Simulation summary

Compound, Symmetry, System, Method, Remark, Result, lab value
Sn3O4, Pbam, at 300 K, r2SCAN, -, frequency below which heat is carried (50%) 49 cm-1; frequency below which heat is carried (90%) 184 cm-1, -
Ca3LaTe4, Cmmm, -, r²SCAN+rVV10, -, mean Bader charge (Ca) 1.45 e; mean Bader charge (La) 1.59 e; mean Bader charge (Te) -1.48 e, -
R3m MoS2(0001) on Cmcm CaPtO3(010), -, -, r²SCAN+rVV10 with HSE06 band edges, -, valence offset (film less substrate) -0.07 eV; conduction offset (film less substrate) -1.77 eV, -
zinc-blende SiGe, -, "As_{Si}–V_{Ge} complex, an ordered alloy", r2SCAN, As_Si–v_Ge(-1) can rearrange into a lower defect; v_Ge(-2) can rearrange into a lower defect, binding energy (positive if they attract) (As_Si(+1) + v_Ge(-2) → As_Si–v_Ge(-1)) 1.68 eV, -
Nb2Ir2InSb, I-42d, -, r²SCAN + SOC, -, valence spin splitting 0.00 meV; valence spin splitting coefficient α 0.05 eV Å; conduction spin splitting 0.00 meV, -
Ga5AgSr2, Cmcm, -, r2SCAN, -, formation energy -0.44 eV per atom, -
SrZrO3, Pnma, -, r²SCAN0, -, volume 13.7 Å³ per atom, volume 13.79 Å³/atom (diffraction)
C13H13ClN2OS, P-1, -, r²SCAN+rVV10, -, energy above hull 219 meV/atom; cohesive energy 4.88 eV/atom; density 1.43 g/cm³, -
tetragonal scheelite NbLuO4, -, N_{O} center, HSE06, further charges may be stable, transition level above valence band (+3/+2) 1.02 eV; transition level below conduction band (+3/+2) 4.33 eV; transition level above valence band (+2/-1) 1.98 eV; transition level below conduction band (+2/-1) 3.37 eV, -
YInSe2, R-3m, -, r²SCAN+rVV10 and r²SCAN, -, electron Frohlich coupling 2.34; electron polaron binding 47 meV; hole Frohlich coupling 1.11; hole polaron binding 22 meV; hole polaron mass 0.27 m_e; mean longitudinal polar phonon 19 meV, -
CrAg3S4, Pmn2_1, -, r2SCAN, -, field gradient Vzz (Cr) -0.33 ×10²¹ V/m²; field gradient's asymmetry (Cr) 0.57; quadrupole coupling size (Cr) 1.21 MHz; highest NQR line (Cr) 0.638 MHz, -
Bi3Mg3La, R-3, -, r²SCAN + SOC, "The undoped crystal's own electrons and holes change the coefficient by 10 μV/K or more up to 10¹⁸ per cm³ at 600 K and up to 10¹⁹ at 900 K, and the second set's often at heavier doping and lower temperature too. Those values hang on the gap, and on giving electrons and holes the same relaxation time. r2SCAN usually makes a gap too narrow. HSE06 gives these bands a gap of 0.48 eV", undoped conductivity over relaxation time (300 K) 0.00015 ×10¹⁸ per Ω m s; undoped conductivity over relaxation time (600 K) 0.069 ×10¹⁸ per Ω m s; undoped conductivity over relaxation time (900 K) 0.63 ×10¹⁸ per Ω m s, -
AlN, F-43m, -1% uniaxial strain along [110], CHGNet 0.3.0 (machine-learned potential), -, "energy relative to the unstrained cell 0.716 meV/atom; uniaxial stress, positive in tension -2.033 GPa", -
AlCdSbTe, Pmn2_1, temperature: 300, r2SCAN, -, lattice thermal conductivity in its best direction at 300 K by the Boltzmann equation in r2SCAN 6.60 W/(m K); mean lattice thermal conductivity with one isotope of each element at 300 K by the Boltzmann equation in r2SCAN 5.41 W/(m K); share of the heat-carrying phonons' scattering that is by four-phonon collisions at 300 K by the Boltzmann equation in r2SCAN 17.9 %; free path beyond which half of the heat is carried at 300 K by the Boltzmann equation in r2SCAN 135.9 nm; lattice thermal conductivity along a at 300 K by the Boltzmann equation in r2SCAN 6.60 W/(m K); lattice thermal conductivity along b at 300 K by the Boltzmann equation in r2SCAN 4.28 W/(m K), -
Zn2PtO4, Cmmm, -, PBEsol, doubtful, mean electronic relative permittivity 5.450; long-wavelength refractive index (mean over directions) 2.334, -
Sr2YIrO6, P21/c, -, r2SCAN, -, resistivity times mean free path along worst axis 50.3 ×10⁻¹⁶ Ω m²; spin polarisation of current -100 %, -